[PBEsol, harmonic] Rb2SiF6 [Fm-3m]: harmonic lattice entropy at 298 K from PBEsol phonons = 261.9 J/(mol K), lowest phonon frequency at cell-doubling q-points (PBEsol, negative if imaginary) = 39 cm⁻¹, PBEsol maximum zone-center phonon frequency without the nonanalytic term = 709 cm⁻¹, ⟨ωph⟩ from PBEsol = 293 cm⁻¹, ZPE (PBEsol) = 54.4 meV atom⁻¹, upper bound over lower bound of the lowest phononic bandgap from DFT-PBEsol (taken as 1 without a gap) = 1.75 [experimental value: highest zone-centre phonon 732 cm⁻¹ (powder, infrared absorption in Nujol mull)]
[PBEsol, harmonic] Li3DySb2 [P-3m1]: harmonic lattice entropy at 298 K from PBEsol phonons = 189.6 J/(mol K), lowest phonon frequency at cell-doubling q-points (PBEsol, negative if imaginary) = 43 cm⁻¹, PBEsol maximum zone-center phonon frequency without the nonanalytic term = 405 cm⁻¹, ⟨ωph⟩ from PBEsol = 206 cm⁻¹, ZPE (PBEsol) = 38.4 meV atom⁻¹, upper bound over lower bound of the lowest phononic bandgap from DFT-PBEsol (taken as 1 without a gap) = 1.46
[PBEsol, harmonic] ThSn2 [Cmcm]: harmonic lattice entropy at 298 K from PBEsol phonons = 132.9 J/(mol K), lowest phonon frequency at cell-doubling q-points (PBEsol, negative if imaginary) = 40 cm⁻¹, PBEsol maximum zone-center phonon frequency without the nonanalytic term = 158 cm⁻¹, ⟨ωph⟩ from PBEsol = 102 cm⁻¹, ZPE (PBEsol) = 19.0 meV atom⁻¹, upper bound over lower bound of the lowest phononic bandgap from DFT-PBEsol (taken as 1 without a gap) = 1
[PBEsol, harmonic] Sm₂InGe₂ [P4/mbm]: harmonic lattice entropy at 298 K from PBEsol phonons = 203.5 J/(mol K), lowest phonon frequency at cell-doubling q-points (PBEsol, negative if imaginary) = 47 cm⁻¹, PBEsol maximum zone-center phonon frequency without the nonanalytic term = 220 cm⁻¹, ⟨ωph⟩ from PBEsol = 121 cm⁻¹, ZPE (PBEsol) = 22.5 meV atom⁻¹, upper bound over lower bound of the lowest phononic bandgap from DFT-PBEsol (taken as 1 without a gap) = 1.1